Calculated properties

crystal, space group, system, experiment, theory, remark, electrical resistivity at 300 K [uOhm cm]
Hf2Al, I4/mcm, -, -, PBEsol+SOC, -, 54.0
cubic EuBe13, No. 226, -, -, GGA-PBEsol, -, 18.0
transjordanite (Ni2P), -, -, resistivity = 32 μΩ cm (293 K), r²SCAN, -, 41.0
hexagonal RhPd, No. 187, -, -, r²SCAN, "doubtful: a missing or small moment may come from starting with too little spin, or none", 23.4
Hf4CN3, Pm-3m, -, -, PBEsol+SOC, -, 12.0
tetragonal ordered W0.75Mo0.25, No. 123, -, -, r²SCAN, -, 5.5
orthorhombic SrPdZn, No. 62, -, -, r²SCAN, -, 16.0
hexagonal BaY, No. 187, -, -, GGA-PBEsol, doubtful, 104.4
β-NbH, -, -, -, r²SCAN, -, 9.3
tetragonal Ta3W2, No. 139, lattice fixed to that of Ta3Nb2, "unstrained Ta0.6W0.4 (alloy, Im-3m): resistivity = 31 μΩ cm (polycrystal, powder metallurgy, read from smoothed curve)", GGA-PBEsol, -, 11.2
tetragonal Y2ScZn3, No. 123, -, -, r²SCAN, -, 42.8
HfSi2, P6422, on the lattice of TaSi2, "unstrained HfSi2 (Cmcm): resistivity = 45 μΩ cm (single crystal, high-purity bulk)", r²SCAN, -, 12.2
orthorhombic ordered Hf0.5Ti0.5N, No. 51, lattice fixed to that of HfMoN2, -, r²SCAN, -, 35.4
orthorhombic V5B6, No. 65, -, -, GGA-PBEsol, -, 11.4
Ta5W3, P4/mmm, -, -, GGA-PBEsol, -, 9.4
CaAg2Ge2, I4/mmm, -, -, r²SCAN, -, 12.0
cubic HfZrMoCu, No. 216, lattice fixed to that of HfZrMoIr, -, GGA-PBEsol, -, 18.1
tetragonal ordered Ta0.5Nb0.5Ru3, No. 123, -, -, GGA-PBEsol, -, 13.0
cubic Zr4BN3, No. 221, -, -, r²SCAN, -, 24.0
tetragonal Sc2NiAg, No. 123, -, -, GGA-PBEsol, -, 20.1
rhombohedral Ti2CN, No. 166, -, -, r²SCAN, -, 13.0
tetragonal ZrAgGa, No. 107, -, -, GGA-PBEsol, -, 15.6
orthorhombic YRhPtPd, No. 47, -, -, GGA-PBEsol, -, 19.6
pyrite-type PdSb2, -, -, "resistivity = 75.9 μΩ cm (pyrite-type cubic, single crystal, 300 K, four-probe resistivity)", PBEsol+SOC, -, 37.0